Na3Si3N5 [P-1]; r2SCAN meta-GGA; Si 3p electron count per atom (filled states): 1.2; Si 3p-band center vs. VBM (occupied states): -4.71 eV; N 2p electron count per atom (filled states): 4.6; N 2p-band center vs. VBM (occupied states): -3.04 eV
TiVB2 [Amm2]; r2SCAN meta-GGA; small-sphere absorption in water over the 400–700 nm range: 12 μm²/μm³; small-sphere absorption in water over the 700–1350 nm range: 5.0 μm²/μm³
SnSb2Te4 [R-3m], uniaxial [1-100] strain of -1%; r2SCAN+rVV10; cell volume per atom: 32.5 A^3/atom [experiment: unstrained SnSb2Te4 (R-3m): volume = 31.94 Å³/atom (diffraction)]
La2SnSe [I41/amd]; r2SCAN+rVV10; CIELAB lightness L*: 66; a* value: -2; b* coordinate in CIELAB colour space: 2; chroma (C*_ab): 3
BaTb2NiO5 [Immm]; r2SCAN+U; square root of the a-axis mean-square displacement of Ni at 298 K: 0.050 Å; rms displacement of Ni along the b axis at 298 K: 0.088 Å; root-mean-square displacement of nickel along the c axis at 298 K: 0.077 Å; square root of the a-axis mean-square displacement of O at 298 K: 0.085 Å; rms displacement of O along the b axis at 298 K: 0.095 Å; root-mean-square displacement of oxygen along the c axis at 298 K: 0.082 Å
cubic ZrCoBi(110)/cubic Rb2S(110); r2SCAN+rVV10; ideal work of separation: 0.98 J/m²; shortest distance across the interface: 2.34 Å; interface dipole potential: 2.71 eV
GdFeIn12Se21 [P1]; r2SCAN+rVV10; elastic shear modulus: 13 GPa; E-modulus: 35 GPa
LiCo(SO4)F [P-1]; r2SCAN+U; 45 component of the elastic stiffness tensor in Voigt notation: 6.2 GPa; 46 component of the elastic stiffness tensor in Voigt notation: 3.5 GPa; 56 component of the elastic stiffness tensor in Voigt notation: 5.0 GPa
CdHg2SeTe2 [Cmc21]; HSE12s; computed bandgap energy: 0.54 eV
Sr3CaN2 [C2/m]; r2SCAN+rVV10; elastic shear modulus: 11.6 GPa; E-modulus: 30.7 GPa; lateral contraction ratio ν: 0.33; density: 3.28 g/cm^3; bulk modulus: 27.6 GPa; universal elastic anisotropy (A_U): 15
tetragonal InGaP2(112) [zincblende (110)]/tetragonal CdSnP2(110) heterointerface, fit 3; r2SCAN+rVV10 (remark: not checked against measurements); valence-band edge of InGaP2 above that of CdSnP2: -0.07 eV; conduction-band edge of InGaP2 above that of CdSnP2: 0.48 eV
MnWP2 [P63/mmc]; DFT-LDA; magnetization M: 0.32 μB per atom
LaY2Sc2 [P4/mbm]; r2SCAN meta-GGA; E_above_hull: 109 meV/atom; cohesion energy: 3.94 eV per atom; density: 4.34 g/cm^3
InGaAsSb [Pmm2], neutral As vacancy (site 1 of 3), 24-atom cell, from the pure elements; r2SCAN+D4; formation energy E_f: 2.56 eV
RuCu2Zn8 [C2/m]; r2SCAN meta-GGA; cell volume per atom: 13.2 A^3/atom
Li2BaCrO4 [I-42m], collinear uudd ordering; MN15-L; largest on-site spin moment: 2.134 μ_B
NbN(100)/monolayer WS2 junction; r2SCAN+rVV10 with HSE06 band edges (remark: this method failed a lab check: a barrier's change between two contacts, against spectra); Schottky barrier to the conduction band: 0.251 eV; Schottky barrier to the valence band: 1.816 eV
Cs2KCr3H12 [Pmna]; r2SCANh; computed bandgap energy: 2.91 eV
In0.375Ga0.625P0.5Sb0.5–Zn0.0625Mg0.9375Se heterointerface, pseudomorphic on InP(110); HSE06+SOC (remark: this method failed a lab check: barrier for electrons); conduction-band edge of Zn0.0625Mg0.9375Se above that of In0.375Ga0.625P0.5Sb0.5: 0.380 eV
CsCd4P3 [P4/mmm], at a temperature of 300 K; r2SCAN+rVV10; κ-weighted median phonon group velocity for transport along the least conductive direction: 1.1 km/s; median τ of heat-carrying phonons along the direction of lowest κ: 17 ps
Ti2AgAl3 [R-3m]; r2SCAN meta-GGA; saturation magnetisation μ_0M_s: 0.22 T; spin polarization at E_F: -50 %
NiPt8Au2 [C2/m]; r2SCAN+SOC; spin magnetisation: 0.17 T
Co3Ga [Immm]; r2SCAN meta-GGA; average DOS within approximately ±0.2 eV of the Fermi level: 0.657 states/eV per atom; average band velocity magnitude at E_F: 3.838 10⁵ m/s; spin polarisation of the electronic states near the Fermi level: -54.09 %; largest on-site spin moment: 1.872 μ_B
CaMg14Zr [P-6m2]; r2SCAN meta-GGA; Zr 4d electron count per atom (filled states): 4.0; band center ε_4d − E_F of occupied Zr states: -1.08 eV